DFT (r2SCAN) gives a (110)-oriented Al₂TiO₅ surface (#36) (terminated by 2 O over O, from the bulk band edges) a surface IP of 7.29 eV.

hybrid DFT (HSE06) predicts that Na₂Y₂UTe₆ (#12) has a theoretical band gap of 1.66 eV.

DFT (r2SCAN) gives LiCu₂F₅ (#15) a formation energy per atom of -2.12 eV/atom.

DFT (r2SCAN) predicts that ordered LaIr₂Sn₀.₅Si₁.₅ (#115) has an average net Bader charge per La atom of 1.63 e, an average net Bader charge per Ir atom of -1.50 e, an average net Bader charge per Sn atom of 0.61 e and an average net Bader charge per Si atom of 0.71 e.

a dielectric-dependent hybrid + SOC predicts that the SrTiO₃/KNbO₃ heterojunction, strained to KTaO₃ (001) (remark: this method failed a lab check: barrier for electrons) has a conduction band offset (KNbO₃ relative to SrTiO₃) of -0.679 eV.

DFT (r2SCAN) gives La₃Ru₂Si₄ (#12) an average atomic basin volume of lanthanum from Bader analysis of 22.3 Å³, an average atomic basin volume of ruthenium from Bader analysis of 21.7 Å³ and an average atomic basin volume of silicon from Bader analysis of 20.5 Å³.

r²SCAN+rVV10 gives Gd₂BiI₂ (#164) an elastic shear modulus of 13 GPa and a Young's modulus of elasticity of 34 GPa.

DFT (r2SCAN) predicts that TiAsS (Immm) has a maximum ρλ over the transport axes of 272 ×10⁻¹⁶ Ω m².

Experiment gives TeO2 (P41212) a formation enthalpy of -325.5 kJ/mol, or -1.125 eV/atom (298 K). hybrid DFT (HSE06) predicts that alpha-TeO₂ (#92) has a formation energy per atom of -0.97 eV/atom.

DFT (r2SCAN) predicts that Sm₂FeGe₄ (#38) (remark: 4f moments left out) has a total magnetic moment per atom of 0.00 μ_B/atom.

DFT (r2SCAN) predicts that LaAgOSe (#129) has a vibrational free energy at 50 K of 31 meV per atom, a vibrational free energy at 100 K of 26 meV per atom, a vibrational free energy at 200 K of 3 meV per atom, a vibrational free energy at 298 K of -30 meV per atom, a vibrational free energy at 600 K of -173 meV per atom and a vibrational free energy at 1000 K of -423 meV per atom.

r²SCAN and r²SCAN+rVV10 predicts that BaLaAgTe₃ (#63) has a frequency of the highest polar LO mode of 163 cm-1.

r²SCAN+rVV10 gives ordered Ba₀.₅Sr₀.₂₅Ca₀.₂₅S (#10) (at a temperature of 600 K) a median mean free path (MFP) of heat-conducting phonons of 34 nm, a median phonon group velocity (heat-carrying modes) of 2.4 km/s and a τ_median of heat-conducting phonons of 12 ps.

As measured, FeAs (Pnma) has a bulk modulus of 113.5 GPa (orthorhombic MnP-type, powder, 300 K, x-ray diffraction in diamond anvil cell). DFT (r2SCAN) predicts that MnP-type FeAs (#62) has a dω/dP of the highest-frequency phonon of 4.9 cm-1/GPa, a Grüneisen parameter of the highest-frequency mode of 1.48, a minimum mode Grüneisen parameter for frequencies at or above 50 cm-1 of 0.94 and a bulk modulus of 93 GPa.

DFT (r2SCAN) predicts that Ca2Mg6In3 (P-62m) has a maximum ρλ over the transport axes of 28.4 ×10⁻¹⁶ Ω m².

DFT (r2SCAN) predicts that ScTiCu4Al2 (P4/mmm) has a Re(ε) at 633 nm of -0.51 and an imaginary permittivity ε″ at 633 nm of 13.

r²SCAN with HSE06 band edges predicts that an O self-interstitial (Oᵢ) in Zn₄B₆O₁₃ (#217) (in the growth environment that most promotes this defect) has a charge-state +2 formation energy (EF at the VB maximum) of 2.51 eV, a charge-state +1 formation energy (EF at the VB maximum) of 1.93 eV, a charge-state 0 formation energy (EF at the VB maximum) of 3.03 eV, a charge-state -1 formation energy (EF at the VB maximum) of 6.19 eV and a charge-state -2 formation energy (EF at the VB maximum) of 10.38 eV.

r²SCAN+U gives TaVO₄ (#14) a high-frequency edge of the phonon DOS of 877 cm-1, a ⟨ωph⟩ of 375 cm-1, a TD derived from the average phonon frequency of 720 K, a largest gap in the phonon spectrum of 0 cm-1, a ZPVE of 69.8 meV per atom and a specific heat at constant volume at 298 K of 0.379 J/(g K).

DFT (r2SCAN) gives Rh5SnB2 (Immm) an average atomic basin volume of rhodium from Bader analysis of 14.9 Å³, an average atomic basin volume of tin from Bader analysis of 16.3 Å³ and an average atomic basin volume of boron from Bader analysis of 6.5 Å³.

DFT (r2SCAN) gives Mg₅Au₆Zn (#71) an orbital-resolved DOS at EF for Au 5d (eV⁻¹ per Au atom) of 0.044 and an orbital-resolved DOS at EF for Zn 3d (eV⁻¹ per Zn atom) of 0.005.

r²SCAN + SOC predicts that K₂AgVS₄ (#70) has a Seebeck coefficient Sa of the undoped material at 900 K of 825 uV/K and an intrinsic Scc(900 K) of 447 uV/K.

DFT (r2SCAN) predicts that ordered AgIn₀.₅Ga₀.₅S₂ (#82) has an E above hull of 0.0 meV per atom, an atomisation energy per atom of 3.45 eV/atom and a density of 4.76 g/cm3.

DFT (PBEsol) predicts that HfTi₂Zn₂Al₂ (#12) (ε_biax = +2.25% in the (001) plane) has a density of electronic states g(E) within roughly 0.4 eV on either side of the Fermi level of 0.767 states/eV per atom, an E_strain of 10.64 meV per atom and a direction-averaged in-plane stress σip (positive for tension) of 4.663 GPa.

HSE06 + SOC gives holes in CaTiGeO5 (C2/c) a maximum PF/τ at 300 K of 24 ×10¹⁰ W/(m K² s), a maximum PF/τ at 600 K of 39 ×10¹⁰ W/(m K² s) and a maximum PF/τ at 900 K of 42 ×10¹⁰ W/(m K² s).